Calculated properties

When ScHf₂N₂ in Immm is calculated with PBEsol, the volume is 13.7 Å3/atom.
When PdCu₂ in I4/mmm is calculated with r2SCAN, the volume is 12.6 Å3/atom.
When Li₂ReH₉ in Cm is calculated with r2SCAN, the volume is 8.2 Å3/atom.
When Cu₂HPS₄ in P1 is calculated with OFR2, the volume is 16.4 Å3/atom.
When Ag₂SiSeTe₂ in Cmc2₁ is calculated with r2SCAN, the volume is 28.4 Å3/atom.
We ran HSE06 on ordered MgS₀.₈Te₀.₂ in I4̄m2 and found that its volume is 24.5 Å3/atom.
We ran r2SCAN on Cr₂As in P4/nmm and found that its volume is 15.6 Å3/atom. As measured, Cr2As (P4/nmm) has a volume of 13.64 Å³/atom (diffraction).
When bcc Li is calculated with LDA, the volume is 19.2 Å3/atom. Experiment gives Li (Im-3m) a volume of 21.61 Å³/atom (293 K, diffraction).
We ran r2SCAN+rVV10 on Rb2NiMnSe4 in Fddd and found that its volume is 28.3 Å3/atom.
When Hg₂MgSeTe₂ in Cm is calculated with r2SCAN, the volume is 32.7 Å3/atom.
We ran r2SCAN+rVV10 on PaSbS₄ in C2/m and found that its volume is 26.5 Å3/atom.
We ran r2SCAN on HfZr₂Pd in Cmcm and found that its volume is 20.9 Å3/atom.